How well do first-principles methods describe rock-salt NdSe?

Formation energy
- calculated, DFT (PBE): -1.834 eV/atom
- calculated, r2SCAN+rVV10: -2.138 eV/atom
- measured: -409.9 kJ/mol, or -2.1242 eV/atom (formation enthalpy, 298 K)
- measured: -409.9 kJ/mol, or -2.124 eV/atom (formation enthalpy, single crystal, 298.15 K, derived from atomisation enthalpy, Knudsen effusion mass spectrometry)
- measured: -86 kcal/mol, or -1.86 eV/atom (formation enthalpy, 298 K)
- measured: -359.82 kJ/mol, or -1.8647 eV/atom (formation enthalpy)

Lattice constant a
- calculated, DFT (PBE): 6.033 Å
- measured: 5.907 Å (NaCl type)
- measured: 5.879 Å (diffraction)
- measured: 5.903 Å (polycrystal, powder X-ray diffraction)
- measured: 5.789 Å (diffraction)

Resistivity at 300 K
- calculated, DFT (PBEsol): 24.72 μΩ cm
- calculated, DFT (r2SCAN): 30.73 μΩ cm
- measured: 60 μΩ cm (NaCl type)

Heat capacity at 300 K
- calculated, PBEsol, quasi-harmonic to first order, at constant pressure, with the electrons' part, if any: 49.8 J/(K mol NdSe)
- measured: 11.797 cal/(mol K) (heat capacity, 298 K)

Volume
- calculated, PBE+U: 26.69 Å³/atom
- calculated, PET-OMat-S (machine-learned potential): 26.74 Å³/atom
- calculated, DFT (PBE): 27.45 Å³/atom
- calculated, DFT (r2SCAN): 27.21 Å³/atom
- calculated, MACE-MPA-0 (machine-learned potential): 26.71 Å³/atom
- calculated, r2SCAN+rVV10: 26.27 Å³/atom
- measured: 25.40 Å³/atom (diffraction)
- measured: 24.25 Å³/atom (diffraction)

Band gap
- calculated, PBE+U: 0.00 eV
- calculated, DFT (r2SCAN): 0.00 eV
- calculated, AM05+SOC: 0.00 eV
- calculated, LDA (VWN): 0.00 eV
- calculated, DFT (PBE): 0.00 eV
- calculated, hybrid DFT (HSE06): 0.00 eV
- calculated, DFT (LDA): 0.00 eV
- measured: 0 eV (NaCl type, metallic, no gap)